Calculated properties

Calculations on B2 CsAu with sX-LDA yield a calculated energy band gap of 0.58 eV. In experiments on it, the optical gap is 2.6 eV (optical absorption).
Calculations on NaMo3Se3 [P63/m] with HSE yield a calculated energy band gap of 0.00 eV.
With r2SCAN+U, we obtain for CuFeNbO6 [P42nm] a calculated energy band gap of 0.00 eV.
With HSE, we obtain for Eu3S4 [I-43d, #220] a calculated energy band gap of 0.00 eV. Experiment gives it an optical gap of 1.7 eV (Th3P4 type, optical absorption edge).
Calculations on HgSb2 [P-3m1, #164] with HSE yield a calculated energy band gap of 0.00 eV.
With r²SCAN, we obtain for Mg3PdIn3 [P63/mmc, #194] a calculated energy band gap of 0.00 eV.
With HSE06+D3(BJ), we obtain for Nb4S5Se3 [Cm] (on the lattice of Mo4S5Se3) a calculated energy band gap of 0.00 eV.
Calculations on Sr2ZnGe3 [Cm, #8] with vdW-DF-cx yield a calculated energy band gap of 0.00 eV.
With HSE, we obtain for Rb3Co2F9 [C2, #5] a calculated energy band gap of 4.07 eV.
Calculations on C12H10CoN2O6 [C2/c, #15] with HSE yield a calculated energy band gap of 3.31 eV.
Calculations on Rb2SrBe2H8 [R-3m, #166] with r2SCAN+rVV10 yield a calculated energy band gap of 4.72 eV.
Calculations on ThU4O10 [C2, #5] with r2SCAN+U yield a calculated energy band gap of 1.24 eV.
With HSE, we obtain for BiBrCl2 [Cm, #8] a calculated energy band gap of 3.81 eV.
With vdW-DF3-opt1, we obtain for ordered In0.6Al0.4As [R3m, #160] (remark: doubtful: the gap is so narrow that the bands may be crossed or inverted) a calculated energy band gap of 0.06 eV.
With rVV10, we obtain for Nb3B4 [Immm, #71] a calculated energy band gap of 0.00 eV. In the lab, it shows a band gap of 0 eV (metallic, no gap).
Calculations on weissbergite (TlSbS2) with HSE06+D3 yield a calculated energy band gap of 1.68 eV. Experiment gives TlSbS2 (P-1) a band gap of 1.42 eV (thermal gap, conductivity vs temperature).
Calculations on olivine LiCdPO4 with r²SCAN yield a calculated energy band gap of 4.07 eV.
Calculations on Hg2MnTe3 [P3m1, #156] with HSE yield a calculated energy band gap of 0.71 eV.
With PBEsol+D3(BJ), we obtain for CaAgAl6 [P4/mmm, #123] a calculated energy band gap of 0.00 eV.
With vdW-DF2, we obtain for ordered Mg0.4Cd0.6Se0.2Te0.8 [R3m, #160] ((10-10) biaxial strain, ε = +2.4%) a calculated energy band gap of 0.38 eV.
With HSE, we obtain for MgHfNi2 [Fm-3m] a calculated energy band gap of 0.00 eV.
Calculations on Pb3Ni2O5 [Cmmm, #65] with BEEF-vdW yield a calculated energy band gap of 0.00 eV.
With r²SCAN, we obtain for Y2Mo3O12 [P-421m, #113] a calculated energy band gap of 3.98 eV. Measurements on Y2Mo3O12 (phase not stated) find an optical gap of 4.1 eV (undoped, sol-gel sample, absorbs water, optical absorption).
With r2SCAN+rVV10, we obtain for SrBiInCl6 [P-31c] a calculated energy band gap of 3.17 eV.